Calculated properties

crystal, symmetry, case, experiment, method, remark, result
orthorhombic Ca3Ni2P3, Cmcm, -, -, r2SCAN, -, L* 61; colour parameter a* 2; b* value 2; chroma in the CIE L*a*b* colour space 3
hexagonal Ti3Ir2In3, P-62m, Mössbauer signal from 193Ir nuclei, -, r2SCAN, -, δ(Ir) relative to metallic Ir 1.40 mm/s
rhombohedral CsClF6, R-3m, -, -, PET-MAD-S 1.6+D3(BJ) (machine-learned potential), -, E_form -1.34 eV/atom
trigonal Ni31Si12, P321, -, -, r2SCAN, -, average QTAIM charge of Ni -0.20 e; average QTAIM charge of Si 0.51 e
tetragonal Zr2OsPtSb2, I-42d, -, -, r2SCAN, -, energy above the hull (EAH) 0.0 meV atom⁻¹; cohesive energy per atom 5.98 eV/atom; crystallographic density D_x 10.48 g/cm3; formation enthalpy with spin-orbit coupling -0.921 eV/atom
triclinic C16H12O9, P-1, -, -, r2SCAN+rVV10, -, energy above the hull (EAH) 159 meV atom⁻¹; cohesive energy per atom 5.31 eV/atom; crystallographic density D_x 1.60 g/cm3
monoclinic KFeTiSe3, P21/m, -, -, HSE06, -, theoretical smallest valence-to-conduction band separation at the same k-point 1.05 eV
"TeO2(101)/SnO2(101), coincidence cell 2", -, -, -, r2SCAN+rVV10 with HSE06 band edges, -, valence-band edge of TeO2 above that of SnO2 0.611 eV; conduction-band edge of TeO2 above that of SnO2 1.88 eV
Hf2Sb2N, P-3m1, -, -, r2SCAN, -, bulk modulus 44 GPa
orthorhombic Ca2Zn3Sn, Fmmm, -, -, r2SCAN, -, real part of the dielectric function at 633 nm -6.8; imaginary part of the dielectric function at 633 nm 21
NaMgF3, Pnma, -, volume 11.31 Å³/atom (diffraction), r2SCAN, -, average volume per atom 11.1 Å³/atom
AgBiCl4, C2/c, -, -, r2SCAN, -, crystallographic density D_x 4.03 g/cm3; signed distance to the hull of all other phases (positive above) 3 meV atom⁻¹; cohesive energy per atom 2.70 eV/atom
monoclinic RbTi2Br9, P2/c, H interstitial, -, DD-RSH-CAM, -, (1+/0) level's depth below the conduction band minimum 2.25 eV; (0/1-) level relative to the valence band maximum 2.11 eV
Sr4NiTaO8, Cmmm, -, -, r2SCAN+U, -, magnitude of e²qQ/h at the Ta site 536 MHz; highest zero-field quadrupole resonance frequency of the Ta nuclei 115 MHz
tetragonal Cu2BeSnTe4, I-4, -, -, r2SCAN+rVV10, -, vibrational contribution to the free energy at 50 K 28 meV atom⁻¹; vibrational contribution to the free energy at 100 K 23 meV atom⁻¹; vibrational contribution to the free energy at 200 K -1 meV atom⁻¹; vibrational contribution to the free energy at 298 K -35 meV atom⁻¹; vibrational contribution to the free energy at 600 K -184 meV atom⁻¹; vibrational contribution to the free energy at 1000 K -440 meV atom⁻¹
Sr4Mg4Ga3Sn, Pm, -, -, PET-OMAD-S (machine-learned potential), -, E_form -0.39 eV/atom
orthorhombic BaMgSnSb2, Cmc21, -, -, r2SCAN+rVV10, -, u_rms(Sn) along a at 298 K 0.124 Å; root mean square displacement (RMSD) of Sn along the crystallographic b axis at 298 K 0.123 Å; 298 K rms displacement ⟨u_c²⟩^(1/2) of tin atoms 0.119 Å; u_rms(Sb) along a at 298 K 0.108 Å; root mean square displacement (RMSD) of Sb along the crystallographic b axis at 298 K 0.106 Å; 298 K rms displacement ⟨u_c²⟩^(1/2) of antimony atoms 0.129 Å
CaBi6O4(PO4)4, P-1, -, -, HSE06, -, electronic dielectric constant 4.02; real part of the refractive index 2.00; linear birefringence 0.062; below-gap reflectance 0.112; electronic polarizability 50.2 Å³ per formula unit
monoclinic Mg3W2TeO12, P2/c, -, -, HSE06, -, E_form -2.18 eV/atom
monoclinic ordered Cd0.5Mg0.5S0.5Se0.5, Pm, -, -, r2SCAN+D3(BJ), -, E_form -1.18 eV/atom
tetragonal ordered Mg0.25Cd0.5Zn0.25Te, I-4, -, -, HSE06, -, theoretical energy band gap 2.14 eV
double perovskite strontium magnesium tungstate, I4/m, W-on-Mg antisite defect, -, r2SCAN with HSE06 band edges, -, number of unpaired electrons (q = +4) 0.00; number of unpaired electrons (q = +1) 3; number of unpaired electrons (q = 0) 0.00
tetragonal Nb2In5, P4/mbm, -, -, r2SCAN, -, crystallographic density D_x 8.32 g/cm3; signed distance to the hull of all other phases (positive above) -56 meV atom⁻¹; cohesive energy per atom 3.69 eV/atom; Fermi-level density of states 0.46 per eV per atom
trigonal TlMnGeCl6, P312, -, -, r2SCAN+U+rVV10, -, energy above the hull (EAH) 123 meV atom⁻¹; crystallographic density D_x 3.61 g/cm3; formation enthalpy with spin-orbit coupling -1.122 eV/atom
1L PtSe2/Al(110), -, -, -, r2SCAN+rVV10, -, unrelaxed work of separation W_sep 0.871 J/m^2; vertical distance between the monolayer and the surface 2.37 Å; WF of the contact 4.10 eV; ΔE_vac on adding the sheet 0.726 eV
"non-crystalline tantalum-nickel-silicon (76 at.% Ta, 12 at.% Ni and 12 at.% Si)", -, -, -, r2SCAN, a learned potential made the glass; this method failed its lab check, total thermal conductivity (300 K) 4.90 W m⁻¹ K⁻¹; electronic contribution to the thermal conductivity at 300 K 4.42 W m⁻¹ K⁻¹; κ_ph at 300 K 0.48 W m⁻¹ K⁻¹
trigonal Rb3ScV2O8, P-3m1, -, -, r2SCAN, -, Pugh ratio (K/G) 1.90; longitudinal sound velocity 5.01 km s⁻¹; transverse sound velocity 2.79 km s⁻¹; Debye-averaged speed of sound 3.10 km s⁻¹; T_Debye 363 K; lower limit of lattice thermal conductivity 0.91 W m⁻¹ K⁻¹
hexagonal Mg14GaSb, P-6m2, -, -, r2SCAN, -, EFG V_zz (Ga) 0.05 ×10²¹ V/m²; asymmetry parameter of the electric field gradient at Ga 0.00; magnitude of e²qQ/h at the Ga site 0.206 MHz; highest zero-field quadrupole resonance frequency of the Ga nuclei 0.103 MHz; EFG V_zz (Sb) 8.06 ×10²¹ V/m²; asymmetry parameter of the electric field gradient at Sb 0.00
monoclinic SrAg2TiF8, P2/m, -, -, r2SCAN, -, Pugh ratio (K/G) 2.56; longitudinal sound velocity 3.74 km s⁻¹; transverse sound velocity 1.90 km s⁻¹; Debye-averaged speed of sound 2.13 km s⁻¹; T_Debye 258 K; lower limit of lattice thermal conductivity 0.69 W m⁻¹ K⁻¹
monoclinic PdZrSe2, P21/c, -, -, r2SCAN+rVV10, -, energy above the hull (EAH) 139 meV atom⁻¹; cohesive energy per atom 5.02 eV/atom; crystallographic density D_x 6.31 g/cm3
spinel CdIn2O4, Fd-3m, holes, -, r2SCAN + spin-orbit coupling, "The undoped crystal's own electrons and holes change the coefficient by 10 μV/K or more up to 10¹⁸ per cm³ at 900 K, and the second set's often at heavier doping and lower temperature too. Those values hang on the gap, and on giving electrons and holes the same relaxation time. r2SCAN usually makes a gap too narrow. HSE06 gives these bands a gap of 2.53 eV; The holes are so heavy that they may hop rather than move in bands, which the calculation assumes", Seebeck coefficient at 600 K and a carrier concentration of 1e+18 cm⁻³ 901 uV/K; Seebeck coefficient at 600 K and a carrier concentration of 1e+19 cm⁻³ 703 uV/K; Seebeck coefficient at 600 K and a carrier concentration of 1e+20 cm⁻³ 505 uV/K; Seebeck coefficient at 600 K and a carrier concentration of 1e+21 cm⁻³ 306 uV/K
SrCu2, I41/amd, -, -, r2SCAN, -, absorptive part of the interband relative permittivity at 0.5 eV 47; absorptive part of the interband relative permittivity at 0.75 eV 29; absorptive part of the interband relative permittivity at 1 eV 26; absorptive part of the interband relative permittivity at 1.25 eV 20; absorptive part of the interband relative permittivity at 1.5 eV 16; absorptive part of the interband relative permittivity at 2 eV 15